When delta′-LiAl3 (Pm-3m) is calculated with PET-OMAD-S (machine-learned potential), the mean linear thermal expansion coefficient at 300 K is 15.00 10⁻⁶/K, the mean Grüneisen parameter at 300 K is 1.163, the heat capacity at constant pressure at 300 K is 90.28 J/(mol K) and the entropy at 298.15 K is 97.16 J/(mol K).

When rock salt potassium bromide (KBr) is calculated with GGA-PBEsol, the mean linear thermal expansion coefficient at 300 K is 39.54 10⁻⁶/K, the mean Grüneisen parameter at 300 K is 1.595, the heat capacity at constant pressure at 300 K is 51.84 J/(mol K) and the entropy at 298.15 K is 96.26 J/(mol K). In the lab, KBr (Fm-3m) shows a linear thermal expansion coefficient of 43 10⁻⁶/K (293 to 333 K), a Grüneisen parameter of 1.45, a heat capacity of 52.3 J/(mol K) (298 K) and a standard entropy of 95.9 J/(mol K) (298.15 K, evaluated compilation).

We ran self-consistent phonons (a learned potential corrected by r2SCAN, on DFT's structure as the potential relaxed it when warm) on orthorhombic GeSi₂ (Cmc2₁, No. 36) (temperature: 300) and found that its vibrational entropy at 300 K by SCPH in a potential corrected to r2SCAN is 68.4 J/(mol K), its temperature from which it is stable by SCPH in a potential corrected to r2SCAN is 0.0 K and its anharmonicity σ, without zero-point motion, at 300 K by SCPH in a potential corrected to r2SCAN is 0.14.

We ran PET-MAD, harmonic (on a structure that the potential relaxed and DFT didn't) on tetragonal CuH₃Hf₂ (P4/nmm, No. 129) (element: H) and found that its ratio of the lowest phonon gap's upper edge to its lower (1 if there is no gap) by a learned potential is 4.48, its zero-point energy by a learned potential is 116.3 meV per atom, its vibrational entropy at 298 K by a learned potential is 119.4 J/(mol K), its harmonic heat capacity at 298 K by a learned potential is 82.2 J/(mol K), its mean frequency of H's vibrations by a learned potential is 1117 cm⁻¹ and its root-mean-square displacement of H along one axis at 298 K by a learned potential is 0.143 Å.

We ran GGA-PBEsol on zinc blende boron phosphide (BP) and found that its mean linear thermal expansion coefficient at 300 K is 2.867 10⁻⁶/K, its mean Grüneisen parameter at 300 K is 0.692, its heat capacity at constant pressure at 300 K is 29.36 J/(mol K) and its entropy at 298.15 K is 19.936 J/(mol K). Experimentally, BP (F-43m) has a linear thermal expansion coefficient of 3.2 10⁻⁶/K (zinc blende, 300 K, single-crystal XRD plus neutron powder diffraction), a heat capacity of 31.34 J/(mol K) (300 K, handbook value) and a standard entropy of 27 J/(mol K).

We ran PET-OMAD-S (machine-learned potential) on inverse perovskite InLu₃N and found that its lowest optical phonon at the zone centre (negative if imaginary) is 96.20 cm⁻¹, its mean linear thermal expansion coefficient at 300 K is 9.370 10⁻⁶/K, its mean Grüneisen parameter at 300 K is 1.410, its heat capacity at constant pressure at 300 K is 116.75 J/(mol K) and its entropy at 298.15 K is 186.70 J/(mol K).

We ran PBEsol, quasi-harmonic to first order, at constant pressure on D022 titanium trialuminide (TiAl3) and found that its heat capacity at constant pressure at 300 K by PBEsol is 90.0 J/(mol K). Measurements on it find a heat capacity of 98.38 J/(mol K) (298 K).

When 3R-CaSi2 (R-3m) is calculated with GGA-PBEsol, the lowest optical phonon at the zone centre (negative if imaginary) is 169.9 cm⁻¹, the mean linear thermal expansion coefficient at 300 K is 9.127 10⁻⁶/K, the thermal expansion coefficient across the c axis at 300 K is 7.033 10⁻⁶/K, the thermal expansion coefficient along the c axis at 300 K is 13.31 10⁻⁶/K, the mean Grüneisen parameter at 300 K is 1.065 and the heat capacity at constant pressure at 300 K is 67.05 J/(mol K).

We ran PBEsol, harmonic on tetragonal Ba₂CdO₆W (I4/m, No. 87) and found that its zero-point energy by PBEsol is 51.7 meV per atom and its vibrational entropy at 298 K by PBEsol is 275 J/(mol K).

We ran PBEsol, harmonic, at constant volume on monoclinic AlKMgP₂ (C2/m, No. 12) (element: K) and found that its harmonic heat capacity at 298 K by PBEsol is 111.5 J/(mol K).

When trigonal HNi₅Y (P3m1, No. 156) (element: H) is calculated with a learned potential, harmonic, on a structure that the potential relaxed and DFT didn't, the ratio of the lowest phonon gap's upper edge to its lower (1 if there is no gap) by a learned potential is 3.68, the zero-point energy by a learned potential is 65.1 meV per atom, the vibrational entropy at 298 K by a learned potential is 198.1 J/(mol K), the mean frequency of H's vibrations by a learned potential is 1397 cm⁻¹ and the root-mean-square displacement of H along one axis at 298 K by a learned potential is 0.134 Å.

When defect chalcopyrite mercury thiogallate (HgGa2S4) (I-4, No. 82) is calculated with PET-OMAD-S (machine-learned potential), the lowest optical phonon at the zone centre (negative if imaginary) is 57.40 cm⁻¹, the mean linear thermal expansion coefficient at 300 K is 7.411 10⁻⁶/K, the mean Grüneisen parameter at 300 K is 0.511, the heat capacity at constant pressure at 300 K is 158.76 J/(mol K) and the entropy at 298.15 K is 227.57 J/(mol K).

When matlockite-type FISr is calculated with GGA-PBEsol, the lowest optical phonon at the zone centre (negative if imaginary) is 58.55 cm⁻¹, the mean linear thermal expansion coefficient at 300 K is 21.36 10⁻⁶/K, the mean Grüneisen parameter at 300 K is 0.596, the heat capacity at constant pressure at 300 K is 71.91 J/(mol K) and the entropy at 298.15 K is 116.73 J/(mol K).

We ran GGA-PBEsol on beta-mercury sulfide (HgS) (F-43m, No. 216) and found that its mean Grüneisen parameter at 300 K is 0.292, its heat capacity at constant pressure at 300 K is 47.02 J/(mol K) and its entropy at 298.15 K is 87.98 J/(mol K). Experiment gives it a heat capacity of 11.1 cal/(mol K) (black, 298 K) and a standard entropy of 19.9 cal/(mol K) (metacinnabar).

We ran PET-OMAD-S (machine-learned potential) on trigonal ordered In₀.₇₅Al₀.₂₅P (P3m1, No. 156) and found that its lowest optical phonon at the zone centre (negative if imaginary) is 44.10 cm⁻¹, its mean linear thermal expansion coefficient at 300 K is 4.657 10⁻⁶/K, its thermal expansion coefficient across the c axis at 300 K is 7.137 10⁻⁶/K, its thermal expansion coefficient along the c axis at 300 K is -0.304 10⁻⁶/K, its mean Grüneisen parameter at 300 K is 0.627 and its heat capacity at constant pressure at 300 K is 44.56 J/(mol K).

When tetragonal lithium aluminum disulfide (LiAlS2) (I-42d, No. 122) is calculated with r2SCAN, harmonic, at constant volume, the harmonic heat capacity at 298 K by r2SCAN is 83.2 J/(mol K).

When CeCs₂F₆Na elpasolite is calculated with a learned potential, quasi-harmonic to first order, at constant pressure, on a structure that the potential relaxed and DFT didn't, the heat capacity at constant pressure at 300 K by a learned potential is 242 J/(mol K).

When Na (Im-3m) is calculated with GGA-PBEsol (remark: doubtful), the mean linear thermal expansion coefficient at 300 K is 63.65 10⁻⁶/K, the mean Grüneisen parameter at 300 K is 1.304, the heat capacity at constant pressure at 300 K is 26.73 J/(mol K) and the entropy at 298.15 K is 49.10 J/(mol K). Experiment gives it a linear thermal expansion coefficient of 71 10⁻⁶/K (298 K, CRC Handbook value), a Grüneisen parameter of 1.25 (298 K, from thermal expansion data), a heat capacity of 28.24 J/(mol K) (bcc, 298 K) and a standard entropy of 51.2 J/(mol K) (298 K).

We ran PET-OMAD-S (machine-learned potential) on CuAu-ordered Ga2PAs (P-4m2) and found that its lowest optical phonon at the zone centre (negative if imaginary) is 83.08 cm⁻¹, its mean linear thermal expansion coefficient at 300 K is 4.635 10⁻⁶/K, its thermal expansion coefficient across the c axis at 300 K is 8.408 10⁻⁶/K, its thermal expansion coefficient along the c axis at 300 K is -2.911 10⁻⁶/K, its mean Grüneisen parameter at 300 K is 0.562 and its heat capacity at constant pressure at 300 K is 90.92 J/(mol K). As measured, GaP0.5As0.5 (alloy, F-43m) has a linear thermal expansion coefficient of 5.91 10⁻⁶/K (lattice constant measurements).

We ran GGA-PBEsol on trigonal Al₂InNP₂ (P3m1, No. 156) and found that its lowest optical phonon at the zone centre (negative if imaginary) is 71.02 cm⁻¹, its mean linear thermal expansion coefficient at 300 K is 3.704 10⁻⁶/K, its thermal expansion coefficient across the c axis at 300 K is 4.379 10⁻⁶/K, its thermal expansion coefficient along the c axis at 300 K is 2.353 10⁻⁶/K, its mean Grüneisen parameter at 300 K is 0.589 and its heat capacity at constant pressure at 300 K is 121.68 J/(mol K).

When tetragonal Al₂AsGaP₂ (I-4m2, No. 119) is calculated with PET-OMAD-S (machine-learned potential), the lowest optical phonon at the zone centre (negative if imaginary) is 87.91 cm⁻¹, the mean linear thermal expansion coefficient at 300 K is 3.620 10⁻⁶/K, the mean Grüneisen parameter at 300 K is 0.486, the heat capacity at constant pressure at 300 K is 130.02 J/(mol K) and the entropy at 298.15 K is 154.32 J/(mol K).

We ran GGA-PBEsol on hexagonal ruthenium aluminide (RuAl) (P6₃/mmc, No. 194) and found that its lowest optical phonon at the zone centre (negative if imaginary) is 90.34 cm⁻¹, its mean linear thermal expansion coefficient at 300 K is 10.13 10⁻⁶/K, its thermal expansion coefficient across the c axis at 300 K is 9.321 10⁻⁶/K, its thermal expansion coefficient along the c axis at 300 K is 11.75 10⁻⁶/K, its mean Grüneisen parameter at 300 K is 2.225 and its heat capacity at constant pressure at 300 K is 47.16 J/(mol K).

We ran PBEsol, quasi-harmonic to first order, at constant pressure, with the electrons' part, if any on tetragonal Dy₂InTl₅ (I4/mmm, No. 139) and found that its heat capacity at constant pressure at 300 K by PBEsol is 208.0 J/(mol K).

We ran PET-OMAD-S (machine-learned potential) on lithium fluoride (LiF) (P = 20 GPa) and found that its mean linear thermal expansion coefficient at 300 K is 16.68 10⁻⁶/K, its mean Grüneisen parameter at 300 K is 1.693, its heat capacity at constant pressure at 300 K is 36.02 J/(mol K) and its entropy at 298.15 K is 24.86 J/(mol K). In the lab, LiF (Fm-3m) at ambient pressure shows a Grüneisen parameter of 1.58 (283 K) and a heat capacity of 41.92 J/(mol K) (293 K). In the lab, LiF (NaCl type, Fm-3m) at ambient pressure shows a linear thermal expansion coefficient of 34 10⁻⁶/K. In the lab, LiF (cubic, Fm-3m) at ambient pressure shows a standard entropy of 35.9 J/(mol K) (298 K).

When tetragonal BaNiS₂ (P4/nmm, No. 129) is calculated with PBEsol+DMFT at 600 K with a fixed double counting, paramagnetic, the paramagnet's gap by DMFT is 0.0 eV, the mass enhancement by DMFT is 1.6, the electronic heat capacity coefficient γ by DMFT, per formula unit is 7.7 mJ/(mol K²), the largest instantaneous local moment along one axis by DMFT is 1.11 μB and the paramagnet's largest lasting local moment along one axis by DMFT is 0.3 μB. As measured, it has a Sommerfeld coefficient of 2.148 mJ/(mol K²) (below 8 K, by relaxation calorimetry, on single crystals).

When hexagonal Ta₃Te₄ (P6₃/m, No. 176) (element: Te) is calculated with r2SCAN+rVV10, harmonic, the ratio of the lowest phonon gap's upper edge to its lower (1 if there is no gap) by r2SCAN is 1, the zero-point energy by r2SCAN is 23.7 meV per atom, the vibrational entropy at 298 K by r2SCAN is 278.6 J/(mol K), the mean frequency of Te's vibrations by r2SCAN is 132 cm⁻¹, the mean force constant of Te by r2SCAN is 146 N/m and the root-mean-square displacement of Te along one axis at 0 K by r2SCAN is 0.0346 Å.

When YSnGe (Cmcm) (element: Sn) is calculated with PBEsol, harmonic, at constant volume, the harmonic heat capacity at 298 K by PBEsol is 72.3 J/(mol K).

We ran GGA-PBEsol on hexagonal MoN₂Ti (P-6m2, No. 187) and found that its entropy at 298.15 K is 53.64 J/(mol K).

We ran GGA-PBE on KF (Fm-3m) (at 15 GPa) and found that its heat capacity at constant pressure at 300 K is 44.98 J/(mol K) and its entropy at 298.15 K is 52.84 J/(mol K). In experiments on KF (Fm-3m) at ambient pressure, the heat capacity is 49.113 J/(mol K) (298.15 K, from polynomial fit to data) and the standard entropy is 66.57 J/(mol K) (298 K).

When Heusler ScCu2In (Fm-3m) is calculated with PET-OMAD-S (machine-learned potential), the lowest optical phonon at the zone centre (negative if imaginary) is 118.5 cm⁻¹, the mean linear thermal expansion coefficient at 300 K is 16.67 10⁻⁶/K, the mean Grüneisen parameter at 300 K is 2.016, the heat capacity at constant pressure at 300 K is 98.16 J/(mol K) and the entropy at 298.15 K is 146.60 J/(mol K).

We ran GGA-PBEsol on cubic AlAu₂Hf (Fm-3m, No. 225) and found that its lowest optical phonon at the zone centre (negative if imaginary) is 83.43 cm⁻¹, its mean linear thermal expansion coefficient at 300 K is 11.44 10⁻⁶/K, its mean Grüneisen parameter at 300 K is 2.367, its heat capacity at constant pressure at 300 K is 99.72 J/(mol K) and its entropy at 298.15 K is 189.04 J/(mol K).

When hexagonal NaSbSn (P6₃mc, No. 186) (temperature: 300) is calculated with PET-OMAD, anharmonic (SCPH), at 300 K (on a structure that the potential relaxed and DFT didn't), the volume at 300 K by SCPH in a learned potential is 32.20 Å³ per atom and the vibrational entropy at 300 K by SCPH in a learned potential is 140.1 J/(mol K).